DFT results

Crystal  Symmetry  Method  Cu spin magnetic moment m_s [μ_B]  measured
CuHg(SeO3)2  P21/c  BEEF-vdW  0.59  -
chalcocyanite (copper sulfate)  -  HSE06  0.80  ordered moment = 1 μB (for Cu, roughly, by neutron diffraction)